Al6CuRu2 (space group C2/c), -1.5% uniaxial strain along [010] by DFT-HSE06 → calculated band-gap energy 0.0 eV
HgGeBr2 (space group R3m) by DFT-HSE06 → calculated band-gap energy 2.0 eV
ordered Bi2Te1.5S1.5 (space group Pmn21) by HSE06+D3 → calculated band-gap energy 1.2 eV; vs measured: Bi2Te1.5S1.5 (alloy, R-3m): band gap 0.2 eV (ARPES at 10-80 K)
MgBaSe2 (space group Cmcm) by DFT-HSE06 → calculated band-gap energy 2.8 eV